DFT results

RbPd₂ in #227 / r²SCAN+rVV10 / density: 7.97 g/cm³ / cohesive energy: 3.17 eV/atom / states at Fermi level: 0.637 per eV per atom
NbNiGa in #216 / r²SCAN+rVV10 / density: 7.96 g/cm³ / cohesive energy: 5.34 eV/atom
ScZnSi in P-6m2 / r²SCAN+rVV10 / density: 4.49 g/cm³ / energy above competing phases: 47 meV/atom / cohesive energy: 4.14 eV/atom / states at Fermi level: 0.41 per eV per atom
Nb₃Mo in #65 / DFT (r2SCAN) / density: 8.97 g/cm³ / cohesive energy: 6.27 eV/atom / states at Fermi level: 0.95 per eV per atom
LaCu₅As₃ in #63 / DFT (r2SCAN) / density: 7.66 g/cm³ / energy above competing phases: 25 meV/atom / cohesive energy: 3.97 eV/atom / states at Fermi level: 0.26 per eV per atom
SrFI in #129 / DFT-PBEsol / density: 4.946 g/cm³ / mean distance to the nearest neighbour: 2.790 Å / lattice constant a: 4.211 Å / lattice constant c: 8.842 Å / mean distance from the I site to its 13 nearest neighbours: 3.770 Å; vs measured: a = 4.253 Å
SrCdF4 in P4/mmm / DFT (r2SCAN) / density: 5.25 g/cm³ / cohesive energy: 4.41 eV/atom
tetragonal Mn₂PtGa / DFT-PBE / density: 11.18 g/cm³ / energy above competing phases: 11 meV/atom / cohesive energy: 4.32 eV/atom / states at Fermi level: 0.47 per eV per atom
MnVOF4 in Cc / DFT-PBE / density: 3.57 g/cm³ / energy above competing phases: 23 meV/atom / cohesive energy: 4.97 eV/atom
AgTe₃I in #28 / r²SCAN+rVV10 / density: 5.90 g/cm³ / energy above competing phases: 74 meV/atom / cohesive energy: 2.47 eV/atom
Rb₃CuCl₅ in #15 / DFT (r2SCAN) / density: 3.02 g/cm³ / energy above competing phases: 51 meV/atom / cohesive energy: 3.12 eV/atom
Cs₃NbO₂(O₂)₂ in #111 / DFT (r2SCAN) / density: 4.43 g/cm³ / cohesive energy: 4.40 eV/atom